tetragonal SrAuO2 [P4/mmm] | r²SCAN | lowest optical phonon frequency at Γ (imaginary shown as negative) 68.99 1/cm | isotropically averaged linear thermal expansion coefficient (TEC) at 300 K 17.29 ppm/K | α⊥c(300 K) 8.612 ppm/K | CTE ∥ c at 300 K 34.63 ppm/K | heat-capacity-weighted average of the mode Grüneisen parameters at 300 K 2.027 | Cp at 300 K 94.20 J/(mol K)
β-Mg2P2O7 | GGA-PBEsol | lowest optical phonon frequency at Γ (imaginary shown as negative) 70.03 1/cm | isotropically averaged linear thermal expansion coefficient (TEC) at 300 K 6.587 ppm/K | heat-capacity-weighted average of the mode Grüneisen parameters at 300 K 0.968 | Cp at 300 K 179.9 J/(mol K) | S(298.15 K) 170.3 J/(mol K) [observed: Mg2P2O7 (P21/c): heat capacity 42.53 cal/(mol K) (298 K), standard entropy 154.9 J/(mol K) (298.15 K, adiabatic calorimetry)]
TiVC2 [P-6m2] | GGA-PBEsol | lowest optical phonon frequency at Γ (imaginary shown as negative) 328.2 1/cm | isotropically averaged linear thermal expansion coefficient (TEC) at 300 K 4.285 ppm/K | α⊥c(300 K) 3.808 ppm/K | CTE ∥ c at 300 K 5.239 ppm/K | heat-capacity-weighted average of the mode Grüneisen parameters at 300 K 1.142 | Cp at 300 K 68.76 J/(mol K)
orthorhombic ordered Ga0.4Al0.6Sb [Imm2] | GGA-PBEsol | lowest optical phonon frequency at Γ (imaginary shown as negative) 48.38 1/cm | isotropically averaged linear thermal expansion coefficient (TEC) at 300 K 4.266 ppm/K | heat-capacity-weighted average of the mode Grüneisen parameters at 300 K 0.512 | Cp at 300 K 46.44 J/(mol K) | S(298.15 K) 71.70 J/(mol K)
orthorhombic SiO2 [C222_1], 4 GPa | GGA-PBEsol | lowest optical phonon frequency at Γ (imaginary shown as negative) 55.23 1/cm | isotropically averaged linear thermal expansion coefficient (TEC) at 300 K 11.82 ppm/K | heat-capacity-weighted average of the mode Grüneisen parameters at 300 K 0.677 | Cp at 300 K 44.82 J/(mol K) | S(298.15 K) 44.76 J/(mol K) [observed: SiO2 (alpha quartz, P3121) at ambient pressure: standard entropy 41.46 J/(mol K) (single crystal, 298.15 K); SiO2 (amorphous, fused silica) at ambient pressure: linear thermal expansion coefficient 0.54 10⁻⁶/K (fiber); SiO2 (quartz, P3121) at ambient pressure: heat capacity 45.3 J/(mol K) (single crystal, 293 K); SiO2 (α-quartz, P3121) at ambient pressure: Grüneisen parameter 0.667 (293 K, from measured expansion, bulk modulus and heat capacity)]
arsenopyrite-type RuSbS | PET-OMAD-S (machine-learned potential) | lowest optical phonon frequency at Γ (imaginary shown as negative) 102.9 1/cm | isotropically averaged linear thermal expansion coefficient (TEC) at 300 K 6.497 ppm/K | heat-capacity-weighted average of the mode Grüneisen parameters at 300 K 1.332 | Cp at 300 K 67.38 J/(mol K) | S(298.15 K) 77.91 J/(mol K)
MgGa2Se4 [P-42m] | GGA-PBEsol | lowest optical phonon frequency at Γ (imaginary shown as negative) 73.32 1/cm | isotropically averaged linear thermal expansion coefficient (TEC) at 300 K 7.007 ppm/K | heat-capacity-weighted average of the mode Grüneisen parameters at 300 K 0.534 | Cp at 300 K 164.29 J/(mol K) | S(298.15 K) 250.60 J/(mol K)
hexagonal PdAg [P-6m2] | PET-OMAD-S (machine-learned potential) | lowest optical phonon frequency at Γ (imaginary shown as negative) 84.32 1/cm | isotropically averaged linear thermal expansion coefficient (TEC) at 300 K 16.01 ppm/K | α⊥c(300 K) 15.07 ppm/K | CTE ∥ c at 300 K 17.90 ppm/K | heat-capacity-weighted average of the mode Grüneisen parameters at 300 K 2.809 | Cp at 300 K 50.02 J/(mol K)
tetragonal GaIn2AlN4 [I-4] | r²SCAN | lowest optical phonon frequency at Γ (imaginary shown as negative) 147.3 1/cm | isotropically averaged linear thermal expansion coefficient (TEC) at 300 K 3.531 ppm/K | heat-capacity-weighted average of the mode Grüneisen parameters at 300 K 0.793 | Cp at 300 K 143.52 J/(mol K) | S(298.15 K) 138.56 J/(mol K)
trigonal RhPt2 [P-3m1] | GGA-PBEsol | lowest optical phonon frequency at Γ (imaginary shown as negative) 79.01 1/cm | isotropically averaged linear thermal expansion coefficient (TEC) at 300 K 8.112 ppm/K | α⊥c(300 K) 7.621 ppm/K | CTE ∥ c at 300 K 9.095 ppm/K | heat-capacity-weighted average of the mode Grüneisen parameters at 300 K 2.473 | Cp at 300 K 76.71 J/(mol K)
trigonal SrMg5Bi4 [P-3m1] | GGA-PBEsol | lowest optical phonon frequency at Γ (imaginary shown as negative) 34.97 1/cm | isotropically averaged linear thermal expansion coefficient (TEC) at 300 K 17.03 ppm/K | heat-capacity-weighted average of the mode Grüneisen parameters at 300 K 1.440 | Cp at 300 K 244.7 J/(mol K) | S(298.15 K) 426.1 J/(mol K)
tetragonal ordered Mg0.5Cd0.5S [I-42d] | PET-OMAD-S (machine-learned potential) | lowest optical phonon frequency at Γ (imaginary shown as negative) 61.81 1/cm | isotropically averaged linear thermal expansion coefficient (TEC) at 300 K 3.744 ppm/K | heat-capacity-weighted average of the mode Grüneisen parameters at 300 K 0.410 | Cp at 300 K 45.22 J/(mol K) | S(298.15 K) 63.34 J/(mol K)